Crystal  Space group  System  Theory  Remark  Result  experiment
1T'-MoTe2(001)/TaN(10-10) (P-6m2)  -  -  r2SCAN+rVV10  -  work of separation 0.421 J/m²; shortest distance across 3.28 Å; contact potential -0.821 eV  -
Cu2CdSiSe2Te2  Fmm2  -0.75% biaxial strain in the (100) plane  HSE06  -  volume 25 Å³ per atom  -
Sn3TeSe8  R-3m  cobalt replacing tin (Co(Sn)), at the defect's most favorable μ limit  r2SCAN+rVV10 with HSE06 band edges  -  formation energy with Fermi level in mid gap 0.54 eV  -
HoAl3(BO3)4  R32  silicon replacing aluminum (Si(Al))  r2SCAN with HSE06 band edges  -  zero phonon line (hole capture at charge 0) 6.31 eV; relaxation energy (hole capture at charge 0) 2.41 eV; mean phonon energy (hole capture at charge 0) 88 meV; lower bound on the Huang Rhys factor (hole capture at charge 0) 27.2; classical barrier to nonradiative capture (hole capture at charge 0) 1.58 eV; emission peak if radiative (hole capture at charge 0) 3.90 eV  -
KSr2LaSe4  P2/m  -  r2SCAN+rVV10  -  formation energy -2.2 eV per atom  -
B1 AlN  -  biaxial ε_∥ = -1%, (111) plane  PBEsol on HSE06 bands + SOC  -  electron mobility at 300 K (mean over directions) 669.0 cm²/(V s); electron mobility at 300 K (in the strained plane, on average) 562.5 cm²/(V s); electron mobility at 300 K (normal to the strained plane) 882.0 cm²/(V s); hole mobility at 300 K (mean over directions) 103.8 cm²/(V s); hole mobility at 300 K (in the strained plane, on average) 135.9 cm²/(V s); hole mobility at 300 K (normal to the strained plane) 39.55 cm²/(V s)  unstrained AlN (P63mc): electron mobility = 426 cm²/(V s); unstrained AlN (wurtzite, P63mc): hole mobility = 14 cm²/(V s) (300 K, intrinsic)
TiTa3V8  P3m1  neutral vanadium vacancy (Vac(V)) (site 1 of 4), 36-atom simulation cell  HSE06  -  density of states within about 0.4 eV of the Fermi level 0.924 states/eV per atom  -
FeNi4  Immm  -  r2SCAN  -  states at the Fermi level per eV per atom of its element (Fe 3d) 0.47; states at the Fermi level per eV per atom of its element (Ni 3d) 0.93  -
Tl3MnIn3Br8  R-3m  -  r2SCAN+U+rVV10  -  formation energy -0.9 eV per atom  -
Ni21Ga2B6  Fm-3m  -  r2SCAN  -  states at the Fermi level per eV per atom of its element (Ni 3d) 0.63; states at the Fermi level per eV per atom of its element (Ga 4s) 0.045; states at the Fermi level per eV per atom of its element (Ga 4p) 0.17; states at the Fermi level per eV per atom of its element (B 2p) 0.13  -
Rh2ZnIn2  P4/mbm  -  r2SCAN  -  volume 17 Å³ per atom  -
wurtz-stannite Ag2CdSiS4(120) slab  -  top layer Ag, then S, Cd (out of CdS), S (out of CdS) and S  r2SCAN  -  outer atoms move out from slab middle (Ag) -0.49 Å  -
cubic TiN(100)/orthorhombic TlI(001)  -  -  r2SCAN+rVV10  this method failed a lab check: work of separation  work of separation 0.488 J/m²  -
Pb(001)/lithiophosphate-type Li3PO4(110) stack  -  -  r2SCAN+rVV10  this method failed a lab check: a work of adhesion's change between two substrates  work of separation 0.25 J/m²; work of adhesion (at most twice the metal's surface energy) 0.25 J/m²; contact angle 117 degrees  -
MnSeO3  P21/c  -  r2SCAN+U  -  shear modulus 14.5 GPa; Young's modulus 38.3 GPa; Poisson ratio 0.33; density 4.03 g/cm³; hydrostatic bulk modulus 29.9 GPa; universal anisotropy index 5.6  -
Sc12Co6Zn  Im-3  -  r2SCAN  -  Curie temperature 210 K; mean field temperature 308 K; Curie Weiss temperature 308 K  -
Sr2AlTaO6  P4/mmm  -  r2SCAN0  -  electronic permittivity 3.80; lowest optical vibration at Γ 101 cm⁻¹; highest vibration at Γ, with the longitudinal shift 848 cm⁻¹  -
La2CuGe3  Fmmm  -  r2SCAN  -  states at the Fermi level per eV per atom of its element (La 5d) 0.62; states at the Fermi level per eV per atom of its element (La 4f) 0.056; states at the Fermi level per eV per atom of its element (Cu 3d) 0.071; states at the Fermi level per eV per atom of its element (Ge 4s) 0.014; states at the Fermi level per eV per atom of its element (Ge 4p) 0.10  -
Fr2AmF8  I4/mmm  -  r2SCAN  -  other spins edge below the valence band top 0.11 eV; other spins edge above the conduction band bottom 1.46 eV  -
SrCu5P3  Cmcm  -  r2SCAN  -  formation energy -0.4 eV per atom  -
BaRuIrAs2  I-4m2  -  r2SCAN  -  bulk modulus 91 GPa  -
Ge3Si5C8  P3m1  -  rev-vdW-DF2  -  calculated band gap 0.0 eV  -
C26H32N2O8  P-1  -  r2SCAN+rVV10  -  energy above hull 170 meV/atom; cohesive energy 4.82 eV/atom; density 1.45 g/cm³  -
LaHg2Bi  Fm-3m  -  PBEsol  -  net magnetic moment 0.0 μB per atom  -
TiWAl  I4mm  -  LDA  -  calculated band gap 0.0 eV  -
SiC  P3m1  biaxial ε_∥ = -1.5%, (11-20) plane  Tersoff (force field)  -  volume 10 Å³ per atom  unstrained SiC (R3m): volume = 10.33 Å³/atom (diffraction)
La2YRh4Ga3  P-4m2  -  r2SCAN  -  states at the Fermi level per eV per atom of its element (La 5d) 0.77; states at the Fermi level per eV per atom of its element (La 4f) 0.077; states at the Fermi level per eV per atom of its element (Y 4d) 0.84; states at the Fermi level per eV per atom of its element (Rh 4d) 0.38; states at the Fermi level per eV per atom of its element (Ga 4s) 0.054; states at the Fermi level per eV per atom of its element (Ga 4p) 0.49  -
K3UI2Cl6  C2/m  -  HSE06  -  sizes of the largest moments within atomic spheres (U) 1.08 μB  -
LiLaP4O12  C2/c  holes  HSE06 + SOC  The holes are so heavy that they may hop rather than move in bands, which the calculation assumes  Seebeck coefficient at 300 K (doping 1e+18 per cm³) 820 μV/K; Seebeck coefficient at 300 K (doping 1e+19 per cm³) 622 μV/K; Seebeck coefficient at 300 K (doping 1e+20 per cm³) 424 μV/K; Seebeck coefficient at 300 K (doping 1e+21 per cm³) 225 μV/K  -
In2ZrF11  Ibam  -  r2SCAN  -  magnetisation 0.059 T  -
Zr3Ag4Zn2  Cccm  -  r2SCAN  -  shear modulus 53 GPa; Young's modulus 136 GPa  -
AuAmBr6  C2/m  -  r2SCAN+rVV10  -  net magnetic moment 0.0 μB per atom  -